{"formula": "La5Cu19P12", "sg": "P-62m, no. 189", "xc": "r²SCAN", "calculated density [g cm⁻³]": 6.79, "energy relative to competing phases [meV per atom]": 9, "cohesive energy (E_coh) [eV per atom]": 4.34, "density of states at the Fermi energy [per eV per atom]": 0.25}
{"formula": "SbAs3O6", "sg": "Pc, no. 7", "xc": "r²SCAN", "bulk modulus [GPa]": 14}
{"formula": "Sr4In2N", "sg": "I41/amd, no. 141", "case": "(101) slab, top layer Sr, then SrN, Sr and In", "xc": "r²SCAN", "E_surf [J m-2]": 0.6}
{"formula": "VMnFeGa", "sg": "F-43m, no. 216", "xc": "r²SCAN", "V atomic magnetic moment μ(V) [μ_B]": -1.59, "Mn atomic magnetic moment μ(Mn) [μ_B]": 3.43, "Fe atomic magnetic moment μ(Fe) [μ_B]": 2.78, "experimental value": "VMnFeGa (alloy, disordered L2_1-type Heusler, Fe/Mn mixed 50:50, Fm-3m): ordered moment = 0.81 μB (for Mn, 3 K, powder neutron diffraction)"}
{"formula": "Cu2HgSnTe2Se2", "sg": "Fmm2, no. 42", "xc": "r2SCAN+rVV10", "average Bader volume per Cu atom [Å3]": 16.3, "average Bader volume per Hg atom [Å3]": 27.7, "average Bader volume per Sn atom [Å3]": 24.3, "average Bader volume per Te atom [Å3]": 35.9, "average Bader volume per Se atom [Å3]": 29.7}
{"formula": "wurtzite MgS", "sg": "P63mc", "xc": "PET-OMAD-S (machine-learned potential)", "energy relative to zinc blende [meV per atom]": -6.93}
{"formula": "SrCa2Sn4", "sg": "C2/c, no. 15", "xc": "r²SCAN", "mean Bader effective charge Q_B of Sr [e]": 1.37, "mean Bader effective charge Q_B of Ca [e]": 1.33, "mean Bader effective charge Q_B of Sn [e]": -1.01}
{"formula": "Sr3Pd3Zn8", "sg": "Immm, no. 71", "xc": "r²SCAN", "E_f [eV per atom]": -0.4}
{"formula": "manganese monouranate", "sg": "Imma, no. 74", "xc": "HSE06", "clamped-ion dielectric permittivity ε(∞)": 5.05, "refractive index": 2.25, "birefringence Δn": 0.278, "reflectivity below the band gap": 0.147, "clamped-ion polarisability [Å³ per formula unit]": 10.7}
{"formula": "L12 TiCo3", "case": "-2.4% biaxial strain in the (111) plane", "xc": "PBEsol", "magnetic moment per atom [μB per atom]": 0.1}
{"formula": "Sc2NiPtSb2", "sg": "Pm, no. 6", "xc": "r²SCAN", "occupation n_5s per Sb atom": 1.6, "occupied Sb 5s band center relative to the valence band maximum [eV]": -10.40, "occupation n_5p per Sb atom": 3.8, "occupied Sb 5p band center relative to the valence band maximum [eV]": -3.74}
{"formula": "Cr2O(PO4)", "sg": "C2/c, no. 15", "xc": "r2SCAN+U shifted to the HSE06 gap", "real part of the refractive index at 589 nm with the electric field 25° off the a axis": 1.92, "n at 589 nm along the indicatrix axis 55° from the crystallographic c axis": 1.99, "real part of the refractive index for E ∥ b at 589 nm": 2.17}